Simulation summary

1. mixed-valence perovskite AuCsI3, at the r2SCAN+rVV10 geometry: G0W0 from HSE06 calculated band gap 0.90 eV; vs measured: band gap 1.06 eV (powder, optical absorption edge)